Ba4PtTi2O10 (Cmce), at 600 K / r2SCAN meta-GGA / upper cut-off frequency enclosing 50% of the integrated spectral thermal conductivity κ(ω) 53 cm-1 / upper cut-off frequency enclosing 90% of the integrated spectral thermal conductivity κ(ω) 429 cm-1
N4O12Ti (P21/c, no. 14) / r2SCAN+rVV10 / ΔE_hull 0.0 meV atom⁻¹ / cohesion energy 4.24 eV/atom / crystal density 2.37 g/cm³ [experiment: density 2.16 g/cm³]
AgIr3Sc4 (P4/mmm, no. 123) / r2SCAN meta-GGA / plasma energy ħω_p 3.74 eV / root-mean-square Fermi velocity 5.26 ×10⁵ m/s / resistivity–mean free path product (ρλ) 20.2 ×10⁻¹⁶ Ω m² / lowest Drude plasma frequency 3.59 eV / largest principal plasma frequency 4.02 eV / ρ × λ (best axis) 17.5 ×10⁻¹⁶ Ω m²
AcAsCrO6 (C2, no. 5) / r2SCAN+U / m_e* at 22° from the (100) plane normal 19 m₀ / conduction-band effective mass at 21° from [10−1] 30 m₀
LaN4Sm3 (Pm-3m, no. 221) / MACE-MPA-0 (machine-learned potential) / heat of formation -1.5 eV/atom
FeO24P6Ta3 (R3, no. 146) / r2SCAN+U / 11 component of the elastic stiffness tensor in Voigt notation 150 GPa / 12 component of the elastic stiffness tensor in Voigt notation 32.2 GPa / 13 component of the elastic stiffness tensor in Voigt notation 51.8 GPa / 33 component of the elastic stiffness tensor in Voigt notation 71.9 GPa / 44 component of the elastic stiffness tensor in Voigt notation 56.2 GPa / 14 component of the elastic stiffness tensor in Voigt notation -11.5 GPa
AlPt2 (Pnma, no. 62) / r2SCAN meta-GGA / bulk elastic modulus 225 GPa
Er2O2Se (P-3m1, no. 164) / r2SCAN meta-GGA / highest infrared-active longitudinal optical mode frequency 567 cm-1
Ba3O8Sr (Cmmm, no. 65) / HSE06 hybrid DFT / calculated smallest direct gap 3.94 eV
ScZn6Zr2 (P6/mmm, no. 191) / r2SCAN meta-GGA / shear modulus G 69.7 GPa / Young's modulus E 171 GPa / Poisson's ratio σ 0.23 / crystal density 6.71 g/cm³ / inverse volume compressibility 104 GPa / elastic anisotropy index Aᵁ 0.24
Sc3TiCu2 (P4mm) / r2SCAN meta-GGA / density of states at the Fermi level 0.75 per eV per atom
chalcopyrite As2MgSn, Al_Mg / HSE06 hybrid DFT / ε(+1/0) − E_v 1.29 eV / E_c − ε(+1/0) 0.01 eV
As2CaS4 (P1, no. 1) / r2SCAN+rVV10 and r2SCAN / dominant Raman mode frequency 272 cm-1 / area percentage of the strongest Raman peak 22 / Raman efficiency dS/dΩ of the most intense line 7400 ×10⁻⁹ per cm per sr / Raman efficiency summed over all modes 33000 ×10⁻⁹ per cm per sr / mean ε_∞ 7.25
orthorhombic MgGeN2 (100)/orthorhombic Pb3O4 (100) interface / r2SCAN+rVV10 / work of separation W_sep 1.31 J/m² / minimum interfacial distance 1.80 angstrom / interfacial dipole 0.62 eV
Ca6GeZn5 (Cmmm, no. 65) / r2SCAN meta-GGA / L* (CIELAB colour) 80 / CIE 1976 a* coordinate 2 / color parameter b* 1 / chroma in the CIE L*a*b* colour space 2
AlAs2Ga5P4 (Cm, no. 8) / HSE06 hybrid DFT / calculated E_gap 2.1 eV
BGeMo2 (P63/mmc, no. 194) / r2SCAN meta-GGA / mean Bader charge on molybdenum atoms 0.74 e / mean Bader charge on germanium atoms -0.46 e / mean Bader charge on boron atoms -1.01 e
Br3CsPd (C2/m, no. 12) / DD-r2SCANH / calculated E_gap 4.1 eV
hexagonal TaB2 (10-12)/cubic Sc3InN (100) interface / r2SCAN+rVV10 / work of separation W_sep 3.87 J/m² / minimum interfacial distance 2.15 angstrom / CPD 0.710 eV
MgBeSe2 (I-42d), Li on Be's site / r2SCAN with HSE06 band edges (remark: further charges may be stable) / ZPL (e⁻ capture at q = 0) 2.84 eV / lattice reorganization energy λ (e⁻ capture, initial q = 0) 0.49 eV / average phonon energy for electron capture in charge state 0 38 meV / lower bound on the HR factor for electron capture at charge 0 12.9 / classical barrier for nonradiative electron capture in the 0 charge state 2.80 eV / emission peak energy for radiative electron capture in charge state 0 2.35 eV
MnCo (Pm-3m) / r2SCAN meta-GGA / L* (CIELAB colour) 74 / CIE 1976 a* coordinate -1 / color parameter b* -8 / chroma in the CIE L*a*b* colour space 9
scheelite-type O4PbW / r2SCAN, of the electrons alone, at long wavelengths / birefringence magnitude 0.062 / refractive index n 2.138 [experiment: size of the birefringence 0.08 (stolzite, at 589 nm), refractive index 2.3 (single crystal)]
diamond cubic Si, N_i / r2SCAN meta-GGA / ε(+1/0) − E_v 0.23 eV / ε(0/−1) − E_v 0.58 eV [experiment: Si (Fd-3m): defect level below the conduction band 0.142 eV (for N, donor, implanted at 625 C, possibly interstitial N)]
As2Te3 (P21/c, no. 14) / r2SCAN+rVV10 / heat of formation 0.0 eV/atom [experiment: As2Te3 (C2/m): formation enthalpy -9 kcal/mol (298 K)]
Bi2O3 (P31c, no. 159) / DFT (PBEsol) / volume 15 Å^3/atom [experiment: Bi2O3 (P-421c): volume 16.88 Å³/atom (diffraction)]
Na3Cu3P2 (R-3m) / r2SCAN meta-GGA / in-plane (ab) hole effective mass 0.49 m₀ / m*_h,∥c 2.1 m₀
C16H11CdIN2O (P-1, no. 2) / r2SCAN+rVV10 / 44 component of the elastic stiffness tensor in Voigt notation 7.1 GPa / 55 component of the elastic stiffness tensor in Voigt notation 5.4 GPa / 66 component of the elastic stiffness tensor in Voigt notation 4.3 GPa / 14 component of the elastic stiffness tensor in Voigt notation -1.1 GPa / 15 component of the elastic stiffness tensor in Voigt notation 1.7 GPa / 16 component of the elastic stiffness tensor in Voigt notation 2.3 GPa
BCoPtY2 (P4/mmm, no. 123), under biaxial strain of +3% in the (110) plane, other dimensions fixed / HSE06 hybrid DFT / calculated E_gap 0.0 eV
CrMo5Ta6 (Immm, no. 71) / r2SCAN meta-GGA / density of states N(E) averaged over approximately E_F ± 0.4 eV 0.810 states/eV per atom / G_H 72.43 GPa / E_VRH 197.3 GPa / Poisson's ratio ν_H in the Hill approximation 0.362 / longitudinal wave velocity of the polycrystalline aggregate 4.940 km/s / speed of sound (shear waves, polycrystal) 2.299 km/s
wurtzite MgTe / r2SCAN+rVV10 / total (electronic + ionic) dielectric constant 7 [experiment: static permittivity 6.1 (β, wurtzite)]
CaGa (I4/mmm, no. 139) / r2SCAN meta-GGA / optical absorption per unit volume of a small spherical particle in water between 400 and 700 nm 23 μm²/μm³ / optical absorption per unit volume of a small spherical particle in water between 700 and 1350 nm 4.9 μm²/μm³
AsLa5S4 (I4/mmm, no. 139) / r2SCAN+rVV10 / interband ε_2 at 0.5 eV 20 / interband ε_2 at 0.75 eV 4.7 / interband ε_2 at 1 eV 2.9 / interband ε_2 at 1.25 eV 1.7 / interband ε_2 at 1.5 eV 1.5 / interband ε_2 at 2 eV 2.2